DFT results

1. Sb3O4F in P21/c, O vacancy, site 4e at 0.38 0.17 0.53: r²SCAN with HSE06 band edges (remark: further charges may be stable) emission width at 300 K (electron capture at charge +2) 0.67 eV
2. C5H8N6O in P21/c: r²SCAN+rVV10 field gradient Vzz (O) -12.5 ×10²¹ V/m², field gradient's asymmetry (O) 0.87, quadrupole coupling size (O) 7.74 MHz, highest NQR line (O) 2.09 MHz
3. tetragonal Y2FeAuC in P4/mmm: DFT-r2SCAN electrons per atom (filled shells, Y 4d) 2.1, band centre from the Fermi level (filled shells, Y 4d) -2.53 eV, electrons per atom (filled shells, Fe 3d) 6.7, band centre from the Fermi level (filled shells, Fe 3d) -2.35 eV, electrons per atom (filled shells, Au 5d) 9.6, band centre from the Fermi level (filled shells, Au 5d) -4.90 eV
4. orthorhombic LaLuO3 in Pnma, -2% strain applied along the [100] axis: r²SCAN+SOC computed smallest direct gap 4.392 eV; vs observed: LaLuO3 (Pnma): optical gap 5.6 eV (at an unstated temperature, on a single crystal)